Calculations on RbSeO$_{2}$F (P2$_{1}$/m) with HSE06 yield a calculated band gap of 5.20 eV.
Calculations on the Mn-Ni-Sn compound Mn$_{2}$NiSn$_{3}$ (Cmmm) with r2SCAN yield a calculated band gap of 0.00 eV.
With r2SCAN+U, we obtain for barium bismuth cobalt oxide (Ba$_{2}$BiCoO$_{5}$) (Cmc2$_{1}$) a calculated band gap of 1.47 eV.
With HSE06, we obtain for the In-Ga-Bi compound InGaBi$_{2}$ (C2/m) a calculated band gap of 0.00 eV.
With HSE06, we obtain for AsTe2 (C2/m) a calculated band gap of 0.70 eV.
With r2SCAN, we obtain for the Fe-Cu compound FeCu (P4/nmm) a calculated band gap of 0.00 eV.
Calculations on potassium uranium plutonium oxide (K$_{4}$U$_{3}$PuO$_{12}$) (Im-3m) with r2SCAN+U yield a calculated band gap of 0.85 eV.
With SCAN+rVV10, we obtain for strontium hafnium nitride (SrHfN$_{2}$) (P4/nmm) a calculated band gap of 1.86 eV.
Calculations on magnesium zinc oxide (Mg$_{2}$ZnO$_{3}$) (P4/nmm) with ωB97X yield a calculated band gap of 9.16 eV.
Calculations on cesium sodium vanadium selenide (Cs$_{2}$NaVSe$_{4}$) (P2$_{1}$/m) with HSE06 yield a calculated band gap of 2.11 eV.
With DSH, we obtain for MgZnS2 (R3m) a calculated band gap of 4.39 eV.
Calculations on Ca2N2S (C2/c) (+1.6% uniaxial strain along [010], other dimensions held) with r2SCAN yield a calculated band gap of 0.00 eV.
Calculations on potassium cerium terbium telluride (K$_{2}$CeTbTe$_{4}$) (P2/m) with HSE06 (remark: 4f levels left out) yield a calculated band gap of 2.04 eV.
Calculations on AgCNS (Pnnm) with DD-RSH-CAM yield a calculated band gap of 4.97 eV. When AgCNS (C2/c) is measured, the band gap is 3.4 eV (powder, nanostructure, diffuse reflectance).
With r2SCAN, we obtain for Ge$_{3}$Si$_{5}$ (R3m) (uniaxial [0001] strain of +1.6%, laterally clamped) a calculated band gap of 0.61 eV.
Calculations on lanthanum indium germanide (LaIn$_{2}$Ge$_{2}$) (P-3m1) with PBEsol yield a calculated band gap of 0.00 eV.